Simulation summary

We ran HSE06 on zinc monoselenide [R3m, #160] and found that its atomic volume is 23.1 Å^3/atom. As measured, ZnSe (F-43m) has a volume of 22.55 Å³/atom (diffraction).
We ran SevenNet-l3i5 (machine-learned potential) on Bi2Si2O7 [C2/m] (at 6 GPa) and found that its atomic volume is 13.6 Å^3/atom.
We ran r2SCAN on As2 Pd5 Pt3 Te14 [P-3m1, #164] and found that its atomic volume is 24.5 Å^3/atom.
When PbCrO4 [P21/c] is calculated with PBEsol, the atomic volume is 14.5 Å^3/atom. Experiment gives PbCrO4 (P21/c) a volume of 14.67 Å³/atom (diffraction).
When Ba2 Cr1 Lu1 O6 [Fm-3m, #225] is calculated with r2SCAN+U, the atomic volume is 13.6 Å^3/atom.
When Ba5 Mg4 Zn4 [I4/m, #87] is calculated with r2SCAN, the atomic volume is 32.5 Å^3/atom.
We ran r2SCAN on Ga1 Sc2 Sn3 [I4_1/amd, #141] and found that its atomic volume is 22.1 Å^3/atom.
When N8 Si5 Zr1 [F-43m, #216] is calculated with HSE06, the atomic volume is 9.1 Å^3/atom.
We ran r2SCAN on Al2 B1 Cu4 In1 S8 [C2, #5] (-1% isotropic strain within the (001) plane) and found that its atomic volume is 17.7 Å^3/atom.
When Fe1 Mn1 Ni1 Si1 [F-43m, #216] is calculated with r2SCAN, the atomic volume is 11.2 Å^3/atom.
We ran MACE-MPA-0 (machine-learned potential) on Cu1 Fe2 Ru9 [P4/mmm, #123] (-0.75% isotropic strain within the (001) plane) and found that its atomic volume is 13.3 Å^3/atom.
When Ba2 O7 Ta2 [C2/m, #12] is calculated with r2SCAN, the atomic volume is 20.5 Å^3/atom.
When ordered CuInTe1.5S0.5 [C2, #5] is calculated with BEEF-vdW, the atomic volume is 29.4 Å^3/atom.
We ran r2SCAN+rVV10 on Fr2 Hg1 I4 [P2_1/m, #11] and found that its atomic volume is 48.5 Å^3/atom.
We ran PBEsol on VMo [Pm-3m] and found that its atomic volume is 14.0 Å^3/atom.
We ran PBEsol on MoNb2N3 [Cm] and found that its atomic volume is 10.4 Å^3/atom.